Y6RuTe2 (P-62m) was studied in r²SCAN+rVV10, where its V/N equals 26.6 Å3/atom.

monoclinic Ag2CO3 (at 5 GPa) was studied in DFT-LDA, where its V/N equals 10.9 Å3/atom. Experimentally, Ag2CO3 (P21/m) at ambient pressure has a volume of 12.57 Å³/atom (diffraction).

tetragonal Al1 Te4 Y5 (No. 87) was studied in r²SCAN+rVV10, where its V/N equals 28.9 Å3/atom.

Within r2SCAN meta-GGA, delafossite CuAlO2 (No. 166) is found to have a V/N of 9.9 Å3/atom. In experiments on it, the volume is 10.04 Å³/atom (diffraction).